Crystal  Symmetry  Case  Theory  Remark  Result  experiment
Ce₂In₈Rh  P4/mmm  -  DFT-r2SCAN  metallic, and in good metals electrons carry most of the heat  B/G 1.62; longitudinal sound velocity 3.88 km s⁻¹; shear sound velocity 2.26 km s⁻¹; average elastic wave velocity vm 2.51 km s⁻¹; Debye temperature 257 K; lower limit of lattice thermal conductivity 0.55 W/m·K  -
CuLaMg₄ (101̄0)  P6̄2m  outermost layer Mg, subsurface La  DFT-r2SCAN  -  shift of the outer Mg atoms toward the vacuum, relative to the slab midplane -0.14 angstrom  -
RbEuAsS3  P21/c  -  r²SCAN+rVV10  -  E_f -1.4 eV per atom  -
Cl₆Cs₃MnNa  R3̄c  -  r²SCAN+U+rVV10  -  largest sphere-integrated spin magnetisation 4.51 μ_B; mean spin splitting ⟨ΔEs⟩ of the filled bands (topmost 1 eV) 0.001 eV; splitting between spin-up and spin-down bands averaged over the bottom 1 eV of empty states 0.007 eV; stabilization energy of the best altermagnetic state over the best competing magnetic state 0.0 meV per magnetic atom  -
Cd₂S₃SeZn₂  Pmm2  -  DFT-PBEsol  -  optical extinction coefficient at a wavelength of 193 nm 1.789  -
AgGa₄Zn  P2/c  -  DFT-r2SCAN  -  V/N 17 Å³/atom  -
a-Si₀.₉Zr₀.₁O₂  -  -  DFT-r2SCAN  a learned potential made the glass  static dielectric constant 4.419  -
Cu₃O₁₂SrTi₄  Im3̄  -  DFT-r2SCAN  -  shear modulus 124 GPa; Young modulus 314 GPa; Poisson's ratio ν 0.27; density 5.37 g/cm3; bulk modulus B 225 GPa; universal elastic anisotropy (AU) 0.08  -
CoN₂Ti₄  Cmcm  -  DFT-r2SCAN  -  density of states at the Fermi energy 0.42 per eV per atom  -
ZrIrCoAl  F-43m  -1.2% biaxial strain in the (001) plane  DFT-PBEsol  -  V/N 15 Å³/atom  -
substitutional Se on Ge or Si sites at the Ge/Si₀.₂₅Ge₀.₇₅(001) interface  -  1.59 x 10^14 cm^-2  DFT-HSE06  the alloy is an ordered stand-in  relative energy (Ge site in bulk-like Si₀.₂₅Ge₀.₇₅ vs. main interface site) 0.07 eV; ΔE vs. main interface site (Ge site, 3rd atomic layer of Si₀.₂₅Ge₀.₇₅) 0.01 eV; ΔE (substituting for Ge in Si₀.₂₅Ge₀.₇₅ atomic layer 2, relative to the main interface site) 0.00 eV; site energy w.r.t. the main interface site (substitutional, bulk-like Ge) 0.11 eV  -
O₃Ru  Ama2  -  r²SCAN+rVV10  -  highest magnetic moment on any atom 0.51 μ_B; saturation magnetization 0.00 T; energy of the lowest non-ferromagnetic order relative to the ferromagnetic state -101 meV per magnetic atom  -
IrO₂(100) on YScO₃(100)  -  -  r²SCAN+rVV10  -  shortest nearest-neighbour distance across the interface 1.95 angstrom; interfacial dipole 2.01 eV  -
CoZn3  I4/mmm  on the lattice of CoNi3  DFT-PBEsol  -  electronic density of states near the Fermi level (within about 0.2 eV) 0.433 states/eV per atom; average Fermi velocity 5.084 10⁵ m/s; largest atomic spin magnetic moment 0.000 μ_B  -
hexagonal C(0001) on YB₂(101̄1)  -  -  r²SCAN+rVV10  -  work of separation per unit area 0.63 J m⁻²; shortest nearest-neighbour distance across the interface 1.78 angstrom; contact potential across the interface 0.73 eV  -
Al₃In₃P₂Sb₄  P3m1  P = 1.5 GPa  DFT-PBEsol  -  lowest ω_opt(Γ) (< 0 if imaginary) 26.05 cm⁻¹  -
Sr3Pt2Bi4  C2/m  -  r²SCAN+rVV10  -  absorptive part of the interband relative permittivity at 0.5 eV 24; absorptive part of the interband relative permittivity at 0.75 eV 35; absorptive part of the interband relative permittivity at 1 eV 28; absorptive part of the interband relative permittivity at 1.25 eV 29; absorptive part of the interband relative permittivity at 1.5 eV 21; absorptive part of the interband relative permittivity at 2 eV 13  -
BaSrCuGe  R3m  (11-20) surface, 6.5 Å film  DFT (LDA)  -  vacuum work function 2.9 eV  -
C₁₂H₂₈N₄O₂P₂  P1̄  -  r²SCAN+rVV10  -  elastic tensor component C11 26.8 GPa; elastic tensor component C12 5.8 GPa; elastic tensor component C13 3.5 GPa; elastic tensor component C22 13.8 GPa; elastic tensor component C23 8.8 GPa; elastic tensor component C33 25.1 GPa  -
C₂H₅BrN₆PbS  P2₁/c  -  r²SCAN+rVV10  -  V/N 13 Å³/atom  volume 12.84 Å³/atom (293 K, diffraction)
AuCa₈P₅  I4̄  -  DFT-HSE06  -  calculated band gap 1.7 eV  -
Au₂Ir₃La₆  C2/m  -  DFT-r2SCAN  -  shear modulus 22.2 GPa; Young modulus 58.0 GPa; Poisson's ratio ν 0.31; density 8.93 g/cm3; bulk modulus B 49.3 GPa; universal elastic anisotropy (AU) 0.48  -
CdCu₂SeSnTe₃  Cm  T = 300 K  r²SCAN+rVV10  -  a-axis lattice thermal conductivity 4.5 W/m·K; b-direction phonon thermal conductivity kph 4.4 W/m·K; LTC along the c-axis 3.9 W/m·K  -
Ga₃MgPt₃  R3̄  -  DFT-r2SCAN  -  shear modulus 54 GPa; Young modulus 143 GPa  -